Simulation summary

Crystal	Space group	Case	Functional	Result	measured
orthorhombic ReRhPt	Imm2	-	DFT-r2SCAN	D$_{calc}$ 18.67 g/cc; energy relative to competing phases 1 meV atom⁻¹; E$_{coh}$ 6.33 eV/atom; density of states at the Fermi level 0.61 per eV per atom	-
orthorhombic Ti$_2$O$_3$(SO$_4$)	Pna2$_1$	-	DFT-HSE06	calculated lowest direct bandgap 5.23 eV; D$_{calc}$ 2.47 g/cc; energy relative to competing phases 28 meV atom⁻¹	-
rhombohedral NaSbF$_6$	R$\bar{3}$	-	DFT-HSE06	calculated lowest direct bandgap 7.83 eV; D$_{calc}$ 3.04 g/cc; energy relative to competing phases -211 meV atom⁻¹	-
cubic Sc$_4$GeAs$_3$	Pm$\bar{3}$m	-	DFT-r2SCAN	net spin moment 0.00 μB/atom	-
hexagonal Tl	P6$_3$/mmc	-	DFT (LDA)	mean atomic volume 27.3 Å3/atom	volume = 28.04 Å³/atom (5 K, diffraction)
trigonal LaYO$_3$	P3m1	-	DFT-PBEsol	a-axis lattice constant 3.779 Å; lattice parameter c 5.912 Å; D$_{calc}$ 6.263 g/cc; average nearest-neighbor distance 2.308 Å; shortest center-to-vertex distance in the Y coordination polyhedron 2.204 Å; maximum distance from Y to its first-shell neighbors 2.227 Å	-
rhombohedral Ag$_2$TaNbO$_6$	R3	-	DFT-HSE06	calculated energy gap 3.40 eV	-
monoclinic Mn$_4$AsCl$_5$	C2/m	transition: Néel	r2SCAN+U+rVV10 fit to orders, mean field	Néel temperature in the mean-field approximation from a fit to the energies of magnetic configurations 160 K	-